{"compound": "Bi3LaTe6", "space_group": "P21/m", "method": "HSE", "calculated band gap Eg [eV]": 1.1}
{"compound": "RuOI2", "space_group": "Immm", "method": "HSE", "calculated band gap Eg [eV]": 0.5}
{"compound": "C7H5Cl2NO", "space_group": "P-1", "method": "r2SCAN+rVV10", "calculated band gap Eg [eV]": 3.1}
{"compound": "Bi2Sc3Sb", "space_group": "Immm", "method": "HSE", "calculated band gap Eg [eV]": 0.0}
{"compound": "CrVO4-type InPO4", "method": "HSE", "calculated band gap Eg [eV]": 4.5, "measured": "band gap = 4.5 eV (orthorhombic)"}
{"compound": "GaInMgF6", "space_group": "P312", "method": "r²SCAN", "calculated band gap Eg [eV]": 4.1}
{"compound": "Sc2Ag2GeO6", "space_group": "C2/m", "method": "HSE", "calculated band gap Eg [eV]": 3.3}
{"compound": "SnIrCoTi", "space_group": "I-4m2", "method": "LDA+SOC", "calculated band gap Eg [eV]": 0.0}
{"compound": "MnNaKBr4", "space_group": "P21/m", "method": "HSE", "calculated band gap Eg [eV]": 4.6}
{"compound": "GaNaTe2", "space_group": "I4/mcm", "method": "HSE", "calculated band gap Eg [eV]": 0.9}
{"compound": "In2Ba2O5 (001) surface", "space_group": "C2/m", "system": "17.8 Å slab", "method": "HSE", "calculated band gap Eg [eV]": 2.5, "measured": "In2Ba2O5 (Ima2): optical gap = 2.94 eV (at an unstated temperature, by diffuse reflectance spectroscopy, on a polycrystal)"}
{"compound": "Aurivillius-phase Ta2Bi2BaO9", "space_group": "I4/mmm", "method": "GW (G0W0@r2SCAN)", "calculated band gap Eg [eV]": 3.6}